First-principles data

cesium potassium silver arsenide Cs3KAg2As2 (No. 6) by DFT-HSE06 => computed least direct gap 1.60 eV, computed band gap with spin-orbit coupling 1.59 eV
intermetallic La4Mg3Ga (No. 166) by DFT-HSE06 => computed band gap 0.00 eV
TbTiVN4 (P212121) by DFT-r2SCAN => density 5.80 g/cm³, energy above competing phases 121 meV/atom
barium tin sulfide BaSnS2 (No. 14) by r2SCAN+rVV10 => volume 28.8 Å³ per atom [experimental value: volume 28.57 Å³/atom (diffraction)]
Y1.8Sc0.2Si2O7 (C2/m), random alloy by DFT-HSE06 => gaps to the conduction edge at other points (zone-boundary point k = (0, 1, 0)) 6.76 eV
lithium silver iodide LiAg3I4 (No. 121) by TM => hole mass (harmonic mean over directions) 0.607 m_e
In2UI8 (C2/m) by r2SCAN+rVV10 => electrons per atom (filled shells, In 5s) 1.1, band centre from the valence band top (filled shells, In 5s) -5.26 eV, electrons per atom (filled shells, In 5p) 1.6, electrons per atom (filled shells, U 6d) 2.3, electrons per atom (filled shells, U 5f) 2.9, band centre from the valence band top (filled shells, U 5f) -0.48 eV
NbNi3Au2 (Cmmm) by DFT-r2SCAN => absorption of a small sphere in water (400 to 700 nm) 9.0 μm²/μm³, absorption of a small sphere in water (700 to 1350 nm) 2.9 μm²/μm³
Si4TeO11 (R-3c) by DFT-r2SCAN => volume 12.5 Å³ per atom
Sc5Hf3N8 (R-3m) by r2SCAN+rVV10 => net moment 0.00 μB per atom
palladium selenide Pd4Se (No. 114), ε_biax = -3% in the (001) plane, all other strains zero by PET-OMat-S (machine-learned potential) => lowest optical phonon at the zone centre (negative if imaginary) 69.85 cm⁻¹
BaPt4As6 (C2/c) by DFT-r2SCAN => computed band gap 0.39 eV
copper magnesium hafnium oxide Cu2MgHfO4 (No. 58) by DFT-r2SCAN => volume 12.5 Å³ per atom
intermetallic CaLa4Y4 (No. 2) by DFT-r2SCAN => mean Bader basin volume (Ca) 19.5 Å³, mean Bader basin volume (La) 40.1 Å³, mean Bader basin volume (Y) 37.3 Å³
zinc tin fluoride ZnSnF6 (No. 148) by DFT-HSE06 => computed smallest direct gap 6.248 eV
cesium scandium cadmium sulfide CsScCdS3 (No. 63) by AM05 => mean electron mass 1.46 electron masses
rhombohedral Sb2Se3 (No. 166) by r2SCAN+rVV10 => vibrational free energy (50 K) 18 meV/atom, vibrational free energy (100 K) 11 meV/atom, vibrational free energy (200 K) -19 meV/atom, vibrational free energy (298 K) -60 meV/atom, vibrational free energy (600 K) -230 meV/atom, vibrational free energy (1000 K) -516 meV/atom
Ba2FeSbO6 (No. 225) by DFT-PBEsol (remark: not the ground state) => computed band gap 0.38 eV
SrTi2F10 (C2/c) by DFT-r2SCAN => shear modulus 24.0 GPa, Young's modulus 62.8 GPa, Poisson ratio 0.31, density 3.71 g/cm³, hydrostatic bulk modulus 54.2 GPa, universal anisotropy index 1.7
tin gold fluoride SnAu2F8, 2D slab by DFT-HSE06 => electron affinity 7.03 eV
Cs5LiAs2 (P63/mmc) by r2SCAN+rVV10 => volume 42.5 Å³ per atom
La2CoPdC (P4/mmm) by DFT-r2SCAN => bulk modulus 93 GPa
LiSO3F (No. 12), free holes by r2SCAN + spin-orbit coupling (remark: The holes are so heavy that they may hop rather than move in bands, which the calculation assumes) => Seebeck coefficient at 900 K (doping 1e+18 per cm³) 842 μV/K, Seebeck coefficient at 900 K (doping 1e+19 per cm³) 644 μV/K, Seebeck coefficient at 900 K (doping 1e+20 per cm³) 445 μV/K, Seebeck coefficient at 900 K (doping 1e+21 per cm³) 246 μV/K
Al5C3N (P63/mmc) by DFT-r2SCAN => band gap's slope at 300 K (by thermal expansion) -0.01 meV/K, band gap's zero point shift (by thermal expansion) 0.00 meV, band gap's shift at 300 K (by thermal expansion) -3 meV
intermetallic InBi (No. 71) by r2SCAN+rVV10 => elastic constant (C44) 28.0 GPa, elastic constant (C55) 17.3 GPa, elastic constant (C66) 13.7 GPa
scandium vanadium carbide Sc3VC3 (No. 63) by DFT-r2SCAN => mean Bader charge (Sc) 1.71 e, mean Bader charge (V) 0.89 e, mean Bader charge (C) -2.00 e
Y2RuAl4Ge2 (I4/mmm) by DFT-r2SCAN => energy of formation -0.75 eV per atom
PtC8S4F12 (No. 14) by r2SCAN+D4 => bulk modulus 11 GPa
bismuth titanium niobium oxide Bi3TiNbO9 (No. 4) by DFT-HSE06 => computed least direct gap 4.06 eV [experimental value: Bi3TiNbO9 (Cmc21): band gap 3.1 eV]
Ca2Pt3AlSi4 (P-4m2) by DFT-r2SCAN => states at the Fermi level per eV per atom of its element (Ca 3d) 0.28, states at the Fermi level per eV per atom of its element (Pt 5d) 0.23, states at the Fermi level per eV per atom of its element (Al 3p) 0.16, states at the Fermi level per eV per atom of its element (Si 3p) 0.38
Sn2Pb3Se3Te2 (No. 166) by DFT-r2SCAN => volume 30.6 Å³ per atom
TaNi2(112)/monoclinic Al2O3(100) by r2SCAN+rVV10 (remark: this method failed a lab check: work of separation) => work of separation 0.910 J/m²